DFT results

* tetragonal bilayer strontium ruthenate: CHGNet 0.3.0 (machine-learned potential) V/N 14 Å3/atom [measured: volume 12.96 Å³/atom (diffraction)]
* Cu2CdSiSeS3 (space group Cm): r2SCAN V/N 20 Å3/atom